We ran PBE on Tm3NbO7 in Cm (remark: 4f moments left out) and found that its magnetic moment is 0.0 μ_B/atom.

When an ultrathin sheet of ordered W0.5Mo0.5Te2 in Pm, monoclinic (layer count 1) is calculated with PBE+D3(BJ), the cleavage energy is 0.6 J m-2.

When palladium monoselenide in P6_3/mmc, hexagonal is calculated with PBE (remark: without LO-TO splitting), the ω_max(Γ) is 176 cm^-1.

When BaMg2P2 in P-3m1 is calculated with PBE, the magnetic moment is 0.0 μ_B/atom.

When InGa4N4Sb in R3m, rhombohedral is calculated with MACE-MPA-0 (machine-learned potential), the softest optical mode frequency at q = 0 (negative if unstable) is 27.71 cm^-1.

We ran PBEsol on ScPt4Si (scandium platinum silicide) in P4/mmm, tetragonal and found that its enthalpy of formation is -0.8 eV per atom.

When chromous fluoride in P2_1/c, monoclinic is calculated with r2SCAN+U, the enthalpy of formation is -2.7 eV per atom. In experiments on CrF2 (P21/c), the formation enthalpy is -181 kcal/mol (single crystal, 298 K).

We ran PBEsol on cadmium zirconate in R-3, rhombohedral and found that its atomic volume is 13 Å³/atom.

We ran PET-OMAD-S (machine-learned potential) on antifluorite Rb2Se in Fm-3m and found that its atomic volume is 42 Å³/atom. Experiment gives it a volume of 42.97 Å³/atom (diffraction).

We ran PET-OMat-S (machine-learned potential) on cubic BAs in F-43m (-1.6% biaxial strain in the (111) plane) and found that its atomic volume is 14 Å³/atom. In the lab, unstrained BAs (F-43m) shows a volume of 13.63 Å³/atom (diffraction).

We ran r2SCAN on magnesium-doped CuGaO2 containing 5 mol% CuAlO2, with a dopant concentration of 10^20.7 cm⁻³, after growth in 10^0 bar of hydrogen at 1050 °C, copper share 1 and anion share 1 followed by annealing at 500 °C (remark: hydrogen from H2 or its compound with the anion, whichever gives it the lower chemical potential) and found that its common logarithm of the number of holes per cubic centimeter is 20.17, its log₁₀ of the solubility C_sol in cm⁻³ is 21.49 and its supersaturation of the dopant is -0.435 eV.

We ran PBEsol on Zn2AuGe (zinc gold germanide) in F-43m, cubic and found that its softest optical mode frequency at q = 0 (negative if unstable) is 65.47 cm^-1.